First-principles data

Zn25.1Sn13.4Mg4.8O56.7 glass / r2SCAN+rVV10 (remark: a learned potential made the glass; this method failed its lab check; its conductivities tend to be low) / harmonic Allen-Feldman heat conductivity at room temperature: 0.817 W/(m·K) / thermal diffusivity α at room temperature: 0.307 mm²/s
tetragonal CuAuSn (space group P42/mmc) / HISS+SOC / DOS near EF (about ±0.4 eV): 0.303 states/eV per atom
NiAg2Mn2O6 (space group R-3) / PET-OMat-S (machine-learned potential) (remark: not the ground state; without LO-TO splitting) / ω_max(Γ): 543 cm-1
orthorhombic MgFe2O4 (space group Cmcm) / r2SCAN+U / bulk elastic modulus: 190 GPa; vs experimental value: MgFe2O4 (inverse spinel, Fd-3m): bulk modulus 182 GPa (powder)
orthorhombic Rb3UO4 (space group Cmmm) / r2SCAN+U / V/N: 20.0 Å³/atom
ilmenite-type MnGeO3 (space group R-3) / r2SCAN+U / single-axis rms displacement u_rms (Mn, 0 K): 0.043 Å / single-axis rms displacement u_rms (Ge, 0 K): 0.033 Å / single-axis rms displacement u_rms (O, 0 K): 0.052 Å
Ba2HfS4 (space group I4/mmm), electrons / r2SCAN + spin-orbit coupling / absolute Seebeck coefficient S(T = 900 K) at doping level N = 1e+18 cm⁻³: -537 uV/K / absolute Seebeck coefficient S(T = 900 K) at doping level N = 1e+19 cm⁻³: -347 uV/K / absolute Seebeck coefficient S(T = 900 K) at doping level N = 1e+20 cm⁻³: -152 uV/K
monoclinic Hf2NbSe6 (space group C2/m), lattice fixed to that of Hf2VSe6 / TASK / DOS near EF (about ±0.2 eV): 0.317 states/eV per atom
orthorhombic SrErCuS3 (space group Cmcm) / r2SCAN meta-GGA / Cu quadrupolar coupling constant CQ (absolute value): 6.58 MHz / highest Cu NQR frequency: 3.70 MHz
orthorhombic MgAlO(BO3) (space group Ccc2) / r2SCAN meta-GGA / magnetization M: 0.00 Bohr magnetons per atom
monoclinic Ta2W2O11 (space group C2) / r2SCAN meta-GGA / ⟨ε∞⟩: 3.74
tetragonal La3MnN (space group P4/mmm) / PBEsol+DMFT / calculated electronic band gap: 0.00 eV
rhombohedral RbCrF6 (space group R-3), (0001) in-plane biaxial strain of -1.2% / MACE-MPA-0 (machine-learned potential) (remark: doubtful) / lowest optical-branch frequency at the BZ center (negative for an imaginary mode): 20.74 cm-1
tetragonal La2PtCu3Ge4 (space group P-4m2) / r2SCAN meta-GGA / R(450 nm): 49 % / R(550 nm): 52 % / R(633 nm): 49 % / R(650 nm): 49 %
trigonal Ac2O3 (space group P-3m1) / r2SCAN meta-GGA / vibrational free energy at 50 K: 42 meV atom⁻¹ / vibrational free energy at 100 K: 39 meV atom⁻¹ / vibrational free energy at 200 K: 23 meV atom⁻¹ / vibrational free energy at 298 K: -3 meV atom⁻¹ / vibrational free energy at 600 K: -123 meV atom⁻¹ / vibrational free energy at 1000 K: -339 meV atom⁻¹
monoclinic CaLaGa3S7 (space group P21) / r2SCAN meta-GGA / barrier height for polarisation switching, upper bound: 115 meV atom⁻¹ / upper bound to the double-well depth of the polar distortion: 37.4 meV atom⁻¹ / upper limit of the intrinsic coercive field: 435 MV/cm / E_nonpolar − E_polar: 37.4 meV atom⁻¹